rhombohedral SrZn₃(CO₃)₄ in R32 by DFT-r2SCAN (remark: has imaginary modes; without LO-TO splitting) => ω_max(Γ) 1506 1/cm
EuCoGe3 in I4mm by SevenNet-l3i5 (machine-learned potential) (remark: without LO-TO splitting) => ω_max(Γ) 291 1/cm
D022 VNi₃ in I4/mmm, (001)-plane biaxial strain: -0.75% by PET-OMAD-S (machine-learned potential) (remark: without LO-TO splitting) => ω_max(Γ) 280 1/cm
hexagonal FeGa₂Si in P6₃/mmc, cell parameters taken from FeAl₂Si by PET-OMat-S (machine-learned potential) (remark: without LO-TO splitting) => ω_max(Γ) 371 1/cm
rhombohedral C₃H₉AlO₉ in R3̄ by r2SCAN+rVV10 (remark: without LO-TO splitting) => ω_max(Γ) 3212 1/cm
CaPbSn2Te4 in P2/m by DFT-r2SCAN (remark: without LO-TO splitting) => ω_max(Γ) 167 1/cm
Bi3TiNbO9 in P21 by DFT-r2SCAN (remark: without LO-TO splitting) => ω_max(Γ) 828 1/cm
orthorhombic NiAuIn in Imma by SevenNet-0 (machine-learned potential) (remark: doubtful: it relaxed to a cell whose proportions differ from the given one's by over 8%; without LO-TO splitting) => ω_max(Γ) 253 1/cm
monoclinic Li₃Zn₂SbO₆ in C2/m by DFT-r2SCAN (remark: without LO-TO splitting) => ω_max(Γ) 635 1/cm
SrPd2SiP in I4mm, on the lattice of SrPd2GeP by DFT-r2SCAN (remark: without LO-TO splitting) => ω_max(Γ) 311 1/cm
zinc-blende SiGe, (110)-plane biaxial strain: -1.2% by Tersoff (force field) (remark: without LO-TO splitting) => ω_max(Γ) 460 1/cm; vs lab value: Si0.5Ge0.5 (diamond-type random alloy, Fd-3m): highest zone-centre phonon 490 cm⁻¹ (film, 300 K, Raman scattering)
hexagonal Co₆ZnGaSn₄ in P6/mmm, cell parameters taken from Co₆ZnGaGe₄ by DFT-PBEsol (remark: without LO-TO splitting) => ω_max(Γ) 444 1/cm